CaGeF$_{6}$ (space group R-3, #148), mobile electrons
functional: HSE06 + SOC
thermopower at 600 K for a doping level of 1e+18 cm⁻³: -529 uV/K
thermopower at 600 K for a doping level of 1e+19 cm⁻³: -332 uV/K
thermopower at 600 K for a doping level of 1e+20 cm⁻³: -151 uV/K
thermopower at 600 K for a doping level of 1e+21 cm⁻³: -41 uV/K

LaCoC$_{2}$ (space group Amm2, #38), Co-site Ni, 1 in every 8 substituted
functional: DFT (PBEsol)
substitutional energy: -0.11 eV

TlTbSe2 (space group R-3m)
functional: r²SCAN+rVV10
ΔE$_{f}$: -1.61 eV/atom

Sr$_{3}$Pd$_{4}$Bi$_{2}$ (space group C2/m, #12)
functional: r²SCAN+rVV10
small-sphere absorption in water over the 400–700 nm range: 21 μm²/μm³
small-sphere absorption in water over the 700–1350 nm range: 5.1 μm²/μm³

Ba3Ag2Te4 (space group C2/m), electrons
functional: HSE06 + SOC
maximum PF/τ at 300 K: 5.5 ×10¹⁰ W/(m K² s)
maximum PF/τ at 600 K: 14 ×10¹⁰ W/(m K² s)
maximum PF/τ at 900 K: 22 ×10¹⁰ W/(m K² s)

CaAg$_{3}$O(PO$_{4}$)$_{3}$ (space group P2$_{1}$/m, #11)
functional: DFT (r2SCAN)
electron occupation of the 4d subshell per silver atom: 9.1
centroid of the occupied Ag 4d PDOS (E$_{F}$ = 0): -3.91 eV
electron occupation of the 3p subshell per phosphorus atom: 1.0
centroid of the occupied P 3p PDOS (E$_{F}$ = 0): -5.26 eV
electron occupation of the 2p subshell per oxygen atom: 5.0
centroid of the occupied O 2p PDOS (E$_{F}$ = 0): -3.29 eV

SrCuTeO$_{5}$ (space group C2/c, #15)
functional: DFT (r2SCAN)
average volume per atom: 13.1 A^3/atom

KLaGa$_{2}$I$_{6}$ (space group R3, #146)
functional: r²SCAN+rVV10
average Bader volume per K atom: 23.1 Å3
average Bader volume per La atom: 23.4 Å3
average Bader volume per Ga atom: 24.4 Å3
average Bader volume per I atom: 54.1 Å3

Na$_{2}$UO$_{3}$(IO$_{3}$)$_{4}$ (space group C2, #5)
functional: DFT (r2SCAN)
energy above the hull (EAH): 114 meV per atom
cohesive energy (E$_{coh}$): 3.52 eV/atom
density ρ: 4.74 g/cm³
ΔH$_{f}$ (incl. SOC): -1.003 eV/atom

F<sub>6</sub>RuTl<sub>2</sub> (space group C2/m)
functional: DFT (r2SCAN)
average spin moment m$_{s}$ per Ru site including the moments it induces: 2 μB

SiO2 (space group Fd-3m)
functional: r²SCAN + SOC
SOC-induced valence-band spin splitting: 0.00 meV
valence-band spin-splitting strength α$_{v}$: 0.00 eV Å
CB spin splitting: 0.00 meV
spin-splitting strength α in the conduction band: 0.00 eV Å

rhombohedral LaNiO$_{3}$
functional: r²SCAN+U
remark: In frozen waves, with the same functional and other k-points, the mode nearest to the one at 80 cm⁻¹ lies at 66, so that frequency is doubtful
pressure derivative of the highest mode frequency: 7.3 cm-1/GPa
−d ln ω$_{max}$/d ln V: 2.21
bulk modulus B: 174 GPa
expt.: bulk modulus = 188 GPa (powder, room-temperature measurement)